Calculated properties

crystal  space group  case  method  result  lab value
Nb3ReFe3  P6/mmm  -  r²SCAN  mass density 10.23 g cm⁻³; formation energy ΔE$_{cp}$ relative to the most competing phases 95 meV atom⁻¹; cohesion energy 5.88 eV/atom; electronic density of states at the Fermi level N(E$_{F}$) 0.81 per eV per atom  -
orthorhombic dichromium boride  -  -  r²SCAN  formation energy -0.22 eV/atom  -
CsSi2BO6  P1  -  r²SCAN  cell volume per atom 13.5 Å³ per atom  CsSi2BO6 (I41/acd): volume = 13.66 Å³/atom (diffraction)
CuFeV$_{2}$O$_{7}$  C2  +2.4% biaxial strain in the (010) plane  SevenNet-l3i5 (machine-learned potential)  strain energy 5.422 meV atom⁻¹; mean biaxial stress (tension positive) 2.918 GPa  -
LuAu$_{2}$In  Fm$\bar{3}$m  -  r²SCAN  net magnetic moment μ 0.00 Bohr magnetons per atom  -
NiZnSn2  P-3m1  -3% biaxial strain in the (0001) plane  PBE  lowest optical-branch frequency at the BZ center (negative for an imaginary mode) 124.9 cm^-1  -
Ni$_{2}$PtZnAl$_{2}$  P$\bar{3}$m1  -  r²SCAN  mass density 9.46 g cm⁻³; formation energy ΔE$_{cp}$ relative to the most competing phases 32 meV atom⁻¹; cohesion energy 4.59 eV/atom; electronic density of states at the Fermi level N(E$_{F}$) 0.45 per eV per atom  -
LiMgCd  Pnma  -  r²SCAN  cell volume per atom 19.7 Å³ per atom  -
Na$_{2}$MnOF$_{4}$  P4/m  -  r²SCAN+U  mass density 3.03 g cm⁻³; formation energy ΔE$_{cp}$ relative to the most competing phases 82 meV atom⁻¹  -
zinc indium selenide  I$\bar{4}$  -  r²SCAN+rVV10, with polar phonons by Feynman's polaron  m$_{p}$* (large electron polaron) 0.152 m0  -
zirconium silicon telluride  P$\bar{3}$m1  -  r²SCAN+rVV10  mass density 5.88 g cm⁻³; cohesion energy 5.21 eV/atom; electronic density of states at the Fermi level N(E$_{F}$) 0.24 per eV per atom  ZrSiTe (tetragonal, P4/nmm): density = 6.309 g/cm³ (X-ray density from lattice parameters)
Ca4Bi2O  I4/mmm  -  r²SCAN  optical dielectric constant 8.69; min ω$_{opt}$(Γ) 54 cm^-1; top of the phonon spectrum at Γ with the LO–TO correction applied 364 cm^-1; average frequency of the IR-active modes 62 cm^-1  -
K$_{2}$NiP  Cmcm  -  r²SCAN  mass density 2.74 g cm⁻³; cohesion energy 2.77 eV/atom; electronic density of states at the Fermi level N(E$_{F}$) 0.27 per eV per atom  -
β-GaAlO3  C2/m  +3% uniaxial strain along [010], other dimensions held  PBE0@PBE  calculated energy gap 5.30 eV  GaAlO3 (alloy, R-3c): band gap = 6.45 eV (film, XPS energy-loss onset)
Mg$_{6}$Ni$_{23}$  Fm$\bar{3}$m  double counting: fixed, kelvin: 600  PBEsol+DMFT at 600 K with a fixed double counting  percentage of magnetic-ion-derived states at the poorer edge of the DMFT gap E$_{g}$, reported as 0 if E$_{g}$ is zero or set by a wide band 0.0 %  -
BiSbSeTe2  C2/m  sheet, 1 layer  LDA  cleavage energy 0.33 J/m^2  -
B2 WMo  Pm-3m  -  LDA  cell volume per atom 15.2 Å³ per atom  -
CsTh$_{2}$Te$_{6}$  Amm2  -  PBE  mass density 6.40 g cm⁻³; formation energy ΔE$_{cp}$ relative to the most competing phases -81 meV atom⁻¹; cohesion energy 4.21 eV/atom; electronic density of states at the Fermi level N(E$_{F}$) 0.10 per eV per atom  -
CuScS2  P3m1  -  HSE06  calculated minimum direct band gap 2.67 eV  smallest direct gap = 2.3 eV (optical absorption)
CaCdO$_{2}$  Cmmm  -  HSE06  cell volume per atom 13.4 Å³ per atom  -
LiBiTi$_{2}$O$_{6}$  R3  -  HSE06  optical dielectric constant 5.38; min ω$_{opt}$(Γ) 98 cm^-1; top of the phonon spectrum at Γ with the LO–TO correction applied 845 cm^-1  -
RaGa$_{2}$Te$_{4}$  I422  -  r²SCAN+rVV10  min ω$_{opt}$(Γ) 21 cm^-1; top of the phonon spectrum at Γ with the LO–TO correction applied 234 cm^-1  -
strontium selenate  Cmcm  -  r²SCAN  cell volume per atom 15.8 Å³ per atom  SrSeO4 (P21/c): volume = 14.52 Å³/atom (diffraction)
Bi$_{2}$FeAlO$_{6}$  R3  Si dopant on an Al site ($\mathrm{Si_{Al}}$), 1 in 4  PBEsol  calculated largest energy gap near the Fermi level 0.567 eV; calculated HOMO-LUMO gap 0.000 eV  -